tetragonal Al2CoNi in P4/mmm by r2SCAN → magnetic moment 0.26 μB per atom
K2ZrTe3 in P21/c by r2SCAN → magnetic moment 0.00 μB per atom
Y3MnAl4O12 in Ibca by r2SCAN+U (remark: the magnetic order is undecided) → magnetic moment 0.20 μB per atom
CdVO3 in Pnma by r2SCAN+U → magnetic moment 0.20 μB per atom [expt.: net moment = 0.2 μB/atom (roughly, at 2 K, by SQUID magnetometry, on a polycrystal)]
monoclinic LaYO4 in P21/m by r2SCAN → magnetic moment 0.00 μB per atom
monoclinic MnBaTlBr5 in C2/c by r2SCAN+U+rVV10 → magnetic moment 0.00 μB per atom
Na3Y2PuO6 in C2/m by r2SCAN → magnetic moment 0.00 μB per atom
Rb2BaTe2O8 in P-1 by r2SCAN → magnetic moment 0.00 μB per atom
cubic GaCoMn2 in F-43m, under biaxial strain of +2.4% in the (111) plane, other dimensions fixed by LDA → magnetic moment 1.96 μB per atom [expt.: unstrained GaCoMn2 (F-43m): saturation moment per atom = 0.5125 μB (polycrystal, 5 K, SQUID VSM magnetisation)]
tetragonal RhCoCaP2 in I-4m2 by r2SCAN → magnetic moment 0.00 μB per atom
trigonal ScSbTe3 in P3m1 by HSE06+D3 → magnetic moment 0.00 μB per atom
tetragonal CoFeHfSi in P4222 by r2SCAN → magnetic moment 0.28 μB per atom
orthorhombic Ir3Rh2Fe3 in Pmmm by r2SCAN → magnetic moment 0.40 μB per atom
tetragonal FeCo2Si in P42/mmc by optB88-vdW → magnetic moment 1.18 μB per atom [expt.: FeCo2Si (L2_1 Heusler, Fm-3m): saturation moment per atom = 1.5 μB]
matlockite-type SrClF in P4/nmm by r2SCAN → magnetic moment 0.00 μB per atom
TaMoCo5Ni in P4/mmm by PBEsol+SOC → magnetic moment 0.13 μB per atom
tetragonal Al2ScSi in P4/mmm by r2SCAN → magnetic moment 0.00 μB per atom
tetragonal InCuHfMg in P4mm by r2SCAN → magnetic moment 0.07 μB per atom
rhombohedral CrMo2Zr2C5 in R3m, +1% strain applied along the [0001] axis by HSE06 → magnetic moment 0.20 μB per atom
Re2Al in I4/mmm by r2SCAN → magnetic moment 0.00 μB per atom
L21 AlVCo2 by r2SCAN → magnetic moment 0.50 μB per atom [expt.: saturation moment per atom = 0.412 μB (L2_1/B2, partial B2 disorder)]
orthorhombic CrAg3Cl8 in C222 by r2SCAN+U+rVV10 → magnetic moment 0.14 μB per atom
orthorhombic NiKCs4O4 in Pbca by r2SCAN+U (remark: the magnetic order is undecided) → magnetic moment 0.00 μB per atom
hexagonal Ni5Ir in P-62m, biaxial ε∥ = +1.5%, (0001) plane by HSE06 → magnetic moment 0.80 μB per atom
monoclinic MnSbSe4 in C2/m by r2SCAN+rVV10 → magnetic moment 0.00 μB per atom
Gd2OS2 in P21/c by r2SCAN → magnetic moment 0.00 μB per atom
monoclinic AuBa5P in P21/m by r2SCAN+rVV10 → magnetic moment 0.00 μB per atom
Y5B2 in Cmmm by r2SCAN (remark: the magnetic order is undecided) → magnetic moment 0.08 μB per atom
monoclinic Zn2CdO3 in Cc by B3LYP → magnetic moment 0.00 μB per atom
monoclinic HfGa2O5 in P21/c by r2SCAN → magnetic moment 0.00 μB per atom
tetragonal GeTeSe in P-4 by r2SCAN+rVV10 → magnetic moment 0.00 μB per atom
orthorhombic Ga3RbO5 in Pbcm by r2SCAN → magnetic moment 0.00 μB per atom